A15 Mo3Al / r²SCAN / volume 15 Å³/atom
tetragonal K2NaGaH2F4 (I4/mmm) / r²SCAN+rVV10 / volume 13 Å³/atom
hexagonal Ru2Ge (P-62m) / GGA-PBEsol / volume 14 Å³/atom
TbFe6Sn6 (Cmcm) / r²SCAN / volume 18 Å³/atom; vs experiment: volume 17.22 Å³/atom (diffraction)